Q: What does r2SCAN give for rhombohedral Cl<sub>9</sub>ScSn<sub>3</sub> (R-3, No. 148)?
A: The ε<sub>inf</sub> is 4.09.

Task: estimate the PET-OMAD-S (machine-learned potential) result for face-centered tetragonal In (+1.5% equibiaxial strain in (001), other strain components zero) (remark: doubtful).
Answer: E<sub>strained</sub> − E<sub>unstrained</sub> 2.867 meV/atom and direction-averaged in-plane stress σ<sub>ip</sub> (positive for tension) 1.143 GPa

Task: estimate the PBEsol result for tetragonal In<sub>3</sub>P<sub>2</sub>Sb (I-4m2, No. 119) (in the In<sub>3</sub>P<sub>2</sub>As lattice).
Answer: mean nearest-neighbour (NN) spacing 2.547 Å and average nearest-neighbor distance at the 4-coordinate Sb site 2.705 Å

Task: estimate the r2SCAN result for a crystal of WS<sub>2</sub> grown at anion share 0.3 and a temperature of 950 °C, with tantalum doping of 10^20.4 per cm³ (remark: in holes, at the solubility limit).
Answer: log10 of the doping limit per cubic centimeter 20.72

Experiment gives AuKO2 (Pmmm) a density of 7.06 g/cm³ (X-ray powder diffraction).
Task: estimate the PBE result for orthorhombic AuKO<sub>2</sub> (Cmcm, No. 63).
Answer: ρ<sub>calc</sub> 5.40 g/cm^3 and cohesive energy of the solid 3.37 eV/atom

Q: What does PBE give for cubic BeTa (Pm-3m, No. 221)?
A: The volume is 13.4 A^3/atom.

Task: estimate the PBEsol result for Ba2ZrTiO6 (Fm-3m).
Answer: static dielectric constant ε<sub>0</sub> 119.3

Experimentally, CuI (F-43m) has a volume of 29.08 Å³/atom (diffraction).
Q: What does r2SCAN+D4 give for CuI (P3m1)?
A: The volume is 26.5 A^3/atom.

When Se2W (1H monolayer, P63/mmc) is measured, the hole mass is 0.4 m_e (monolayer, doped, scanning SET compressibility). When Se2W (P63/mmc) is measured, the Young's modulus is 258.6 GPa (monolayer).
Task: estimate the optB88-vdW result for 2H-Se<sub>2</sub>W (P6<sub>3</sub>/mmc, No. 194).
Answer: orientationally averaged effective hole mass (harmonic average) 0.898 m_e, shear modulus (VRH average) 32.15 GPa, Young's modulus E in the Hill approximation 78.96 GPa, single-crystal elastic constant C11 180.7 GPa and single-crystal elastic constant C12 39.56 GPa

Q: What does PBEsol give for trigonal NiRhRu<sub>2</sub> (P3m1, No. 156)?
A: The single-crystal elastic constant C13 is 176.3 GPa, the single-crystal elastic constant C33 is 531.5 GPa, the single-crystal elastic constant C44 is 99.79 GPa, the orientationally averaged unscreened plasma frequency is 6.502 eV, the in-plane Drude plasma frequency is 6.707 eV and the Drude plasma frequency for light polarized along c is 6.070 eV.

Q: What does HSE06 give for SeBr2Cl2 (P2/c)?
A: The calculated lowest direct bandgap is 2.98 eV.

Q: What does r2SCAN give for tetragonal As<sub>2</sub>KNiV (P4/nmm, No. 129)?
A: The ρ<sub>calc</sub> is 4.64 g/cm^3, the cohesive energy of the solid is 3.69 eV/atom and the N(E<sub>F</sub>) is 0.438 per eV per atom.

Task: estimate the PBEsol result for half-Heusler HfNiSi.
Answer: volume 15.6 A^3/atom

Task: estimate the PBEsol result for trigonal BaMg<sub>2</sub>Sb<sub>2</sub> (P-3m1, No. 164) (at p = 4.5 GPa) (remark: without LO-TO splitting).
Answer: maximum zone-center phonon frequency (no LO-TO splitting) 259 cm⁻¹

Task: estimate the PBEsol+U+V result for orthorhombic Fe<sub>4</sub>O<sub>5</sub> (Cmcm, No. 63) (element: Fe).
Answer: average linear-response Hubbard U 6.49 eV, mean linear-response V (metal–ligand) 0.80 eV and d character of the VBM (PBEsol+U+V) 28 %

Task: estimate the r2SCAN result for monoclinic Ce<sub>4</sub>H<sub>7</sub>N<sub>7</sub> (Cm, No. 8).
Answer: ρ<sub>calc</sub> 5.53 g/cm^3, ΔE vs. competing phases 29 meV/atom and cohesive energy of the solid 4.59 eV/atom